Calculated properties

Crystal & Space group & System & Functional & Result & experiment \\
\hline
Y3Pt3Al8 & C2/m & - & r2SCAN & unscreened Drude plasma energy 3.20 eV; minimum unscreened plasma energy over polarizations 2.54 eV; lowest plasmon energy 15.69 eV; localised surface plasmon Q factor (−ε_1/ε_2) for 633 nm light 0.14; solar energy absorption of an opaque layer 41 %; daylight transmission at 10 nm thickness 24 % & - \\
DyB2C2 & P4/mbm, no. 127 & - & r2SCAN & volume per atom 10.1 Å³/atom & volume = 10.11 Å³/atom (diffraction) \\
Ni2PdTiO6 & R3, no. 146 & temp. 300 K & r2SCAN+U & a-axis lattice thermal conductivity 15 W/m·K; lattice thermal conductivity κ_l in the b direction 15 W/m·K; κ_ph ∥ c 15 W/m·K & - \\
Ca2TiGeO6 & P4/mmm, no. 123 & - & r2SCAN & energy above the hull (EAH) 67 meV per atom; cohesive energy per atom 5.90 eV per atom; mass density 4.52 g/cm³ & - \\
Ag2ZrTeO6 & R-3 & electrons & HSE06 + SOC & Seebeck coefficient at 300 K and a carrier concentration of 1e+18 cm⁻³ -367 μV K⁻¹; Seebeck coefficient at 300 K and a carrier concentration of 1e+19 cm⁻³ -186 μV K⁻¹; Seebeck coefficient at 300 K and a carrier concentration of 1e+20 cm⁻³ -104 μV K⁻¹; Seebeck coefficient at 300 K and a carrier concentration of 1e+21 cm⁻³ -37 μV K⁻¹ & - \\
HgSiSe3 & C222_1, no. 20 & - & r2SCAN & shear modulus G 14 GPa; E-modulus 35 GPa & - \\
V8Mo3 & C2/m, no. 12 & - & r2SCAN & average Bader volume of V 12.0 Å3; average Bader volume of Mo 18.7 Å3 & - \\
NbIn2 & P4/mmm, no. 123 & - & r2SCAN & intensity reflection coefficient at 450 nm 49 %; intensity reflection coefficient at 550 nm 47 %; intensity reflection coefficient at 633 nm 47 %; intensity reflection coefficient at 650 nm 46 % & - \\